Simulation summary

Formula & Space group & System & Theory & Remark & Result & experiment \\
\hline
Ta₂O₅ (110) & Pbam & outermost layer O, subsurface O and Ta, from the bulk band edges & HSE06 & - & conduction band minimum below the vacuum level 3.81 eV & Ta2O5 (phase not stated): surface electron affinity = 3.3 eV \\
Ge₄₈Te₂₅Se₂₇ glass & - & - & r2SCAN with HSE06's shift & a learned potential made the glass; this method failed a lab check: Tauc gap, between like materials & calculated Tauc optical gap 0.621 eV & - \\
SC16 GaAs & Pa3̄ & - & Tersoff (force field) & - & V/N 20.5 Å³/atom & GaAs (F-43m): volume = 22.59 Å³/atom (diffraction) \\
MnCrI₄ & C2/m & - & r2SCAN+U+rVV10 shifted to the HSE06 gap & - & n (λ = 589 nm, E at 16° to a) 2.13; refractive index at 589 nm for light polarized along b 2.29; 589 nm refractive index for polarization 13° off the c-axis 2.48 & - \\